We ran DFT (PBEsol) on the (100) surface of FrGaP (Immm) (7.7 Å film) and found that its surface formation energy is 0.67 J/m².
We ran r2SCAN+U+rVV10 shifted to the HSE06 gap on cobalt dihydroxide (C2/m) and found that its threshold energy for direct absorption of 1 per micrometer is 4.69 eV, its calculated absorption edge offset above E_g is 0.58 eV, its threshold energy for direct absorption of 10 per micrometer is 5.41 eV, its coefficient of direct absorption for 589 nm light is 0.00 per μm and its ideal solar cell efficiency for a 0.5 μm thick absorber with direct absorption only is 0.0 %.
When H-phase AlTi2C is calculated with RPBE, the bulk modulus K is 131 GPa. In experiments on it, the bulk modulus is 144 GPa (polycrystal, ultrasonic speeds of sound).
We ran r2SCAN+SOC on NiCo2Fe (Cmme) and found that its orbital magnetic moment of nickel with spins along c is 0.041 μ_B.